Compound & Space group & System & measured & Theory & Remark & Result \\
\hline
GaB$_2$N$_2$P & #119 & -1.5% biaxial strain in the (110) plane & - & DD-r2SCANH & - & theoretical minimum direct band gap 1.971 eV \\
La-Ru-Pt compound La$_7$RuPt$_4$ & #8 & - & - & r2SCAN & - & average Bader volume of La 25.3 Å3; average Bader volume of Ru 30.8 Å3; average Bader volume of Pt 35.3 Å3 \\
indium (In) & #139 & -1.5% biaxial strain in the (100) plane & unstrained In (I4/mmm): plasma energy 10.9 eV (unrestricted Drude plus two-Lorentz fit) & PBEsol & - & average DOS within approximately ±0.2 eV of the Fermi level 0.404 states/eV per atom; average v$_F$ 16.13 10⁵ m/s; intraband plasma frequency ω$_p$ (isotropic average) 10.65 eV; ρ$_{0λ}$ averaged over transport directions 7.245 10⁻¹⁶ Ω m²; mean in-plane normal stress in the tension-positive convention -1.028 GPa \\
CsPb2PuBr8 & P2/m & - & - & r2SCAN+rVV10 & - & saturation magnetization 0.13 T \\
strontium europium bismuth oxide (Sr$_2$Eu$_2$Bi$_2$O) & #139 & - & - & r2SCAN+rVV10 & - & V$_{zz}$ at the O nucleus 3.64 ×10²¹ V/m²; η of the EFG at O 0.00; magnitude of C$_Q$(O) 2.26 MHz; highest nuclear quadrupole resonance frequency of oxygen 0.677 MHz \\
Lu-Sc-Mg-Ir compound Lu$_3$Sc$_4$MgIr$_8$ & #123 & - & - & phonons alone in r2SCAN, at 300 K & - & electron MFP at room temperature from r²SCAN 87.5 nm \\
tungsten molybdenum telluride (WMo$_2$Te$_6$) & #187 & - & - & r2SCAN+rVV10 & - & distance to the convex hull 22 meV/atom; cohesion energy 4.16 eV per atom; crystal density 7.93 g/cm³; ΔH$_f$ (incl. SOC) -0.205 eV per atom \\
lanthanum rhodium silicide (La$_2$Rh$_{12}$Si$_7$) & #174 & - & - & r2SCAN & - & La 5d contribution to N(E$_F$) in states per eV per La atom 0.27; La 4f contribution to N(E$_F$) in states per eV per La atom 0.033; Rh 4d contribution to N(E$_F$) in states per eV per Rh atom 0.36; Si 3p contribution to N(E$_F$) in states per eV per Si atom 0.18 \\
LaOBr (001) (matlockite structure)/Sb (0001) interface & - & - & - & r2SCAN+rVV10 with HSE06 band edges & - & E$_c$ − E$_F$ at the interface 1.76 eV \\
sulfur (S) & #12 & - & S (orthorhombic (rhombic), Fddd): highest zone-centre phonon 473 cm⁻¹ (polycrystal, 300 K, Raman-active Ag internal mode, Raman scattering) & r2SCAN+D3(BJ) & without LO-TO splitting & highest phonon wavenumber at q = 0 (without LO–TO splitting) 747 1/cm \\
amorphous Sc0.9Nd0.1O1.5 on GaN & - & - & - & r2SCAN with hybrid band edges & a learned potential made the glass; 4f levels left out & valence band offset (barrier for holes from GaN into Sc$_{0.9}$Nd$_{0.1}$O$_{1.5}$) 0.856 eV \\
cobalt palladium platinum silicide (Co$_2$PdPtSi$_2$) & #99 & - & - & r2SCAN & - & Θ$_{CW}$ 22 K \\
VIr2Zn & P4/mmm & - & - & HSE03 & - & theoretical band gap 0.00 eV \\
Ir-Sn compound IrSn$_2$ & #225 & - & volume 21.22 Å³/atom (diffraction) & optB88-vdW & - & mean atomic volume 22.3 A^3/atom \\
TiFe6Al6 & Immm & - & - & r2SCAN & - & enthalpy of formation -0.29 eV per atom \\
orthorhombic AlInN$_2$ (010) [wurtzite (10-10)]/orthorhombic SrGd$_2$O$_4$ (101) & - & - & - & r2SCAN+rVV10 & - & work of separation per unit area 1.38 J/m2; shortest film–substrate distance 2.16 Å; dipole-induced potential shift at the interface 1.29 eV \\
PtAsS & P213 & - & - & r2SCAN & - & free-carrier plasma frequency 3.16 eV; Fermi velocity v$_F$ (rms) 3.40 ×10⁵ m/s; interconnect figure of merit ρλ 18.8 ×10⁻¹⁶ Ω m² \\
Bi$_{12}$O$_{16}$F$_5$ & #2 & - & - & r2SCAN & - & hole band mass in a direction inclined at 2° to [100] 10 m₀; m$_h$* (15° from b) 33 m₀ \\
cobalt nickel silicide (CoNiSi$_2$) & #26 & +1% biaxial strain in the (001) plane, other dimensions held & - & r2SCAN+rVV10 & - & theoretical band gap 0.00 eV \\
Na$_2$Lu$_3$Te$_4$O$_{12}$I$_3$ & #13 & - & - & r2SCAN with spin–orbit coupling & - & r2SCAN band gap with spin-orbit coupling 2.39 eV \\
V2CoPt & P4/mmm & - & - & r2SCAN with spin–orbit coupling & - & magnetic anisotropy constant K 0.69 MJ/m³; magnetocrystalline anisotropy energy 0.22 meV per magnetic atom \\
ordered Sr$_{0.75}$Ca$_{0.25}$Ga$_2$Se$_4$O$_{12}$ & #1 & - & - & HSE06 & - & theoretical band gap 5.81 eV \\
zinc rhodium fluoride (ZnRhF$_6$) & #163 & - & - & r2SCAN & - & Θ$_{CW}$ -18 K \\
junction between In$_{0.3125}$Ga$_{0.6875}$As and In$_{0.125}$Ga$_{0.875}$As, strained to In$_{0.25}$Al$_{0.75}$As (001) & - & - & - & HSE06 with spin–orbit coupling & - & conduction band offset of In$_{0.125}$Ga$_{0.875}$As with respect to In$_{0.3125}$Ga$_{0.6875}$As 0.124 eV; valence band offset of In$_{0.3125}$Ga$_{0.6875}$As with respect to In$_{0.125}$Ga$_{0.875}$As -0.0224 eV; theoretical E$_g$(In$_{0.3125}$Ga$_{0.6875}$As) 0.801 eV; theoretical E$_g$(In$_{0.125}$Ga$_{0.875}$As) 0.903 eV \\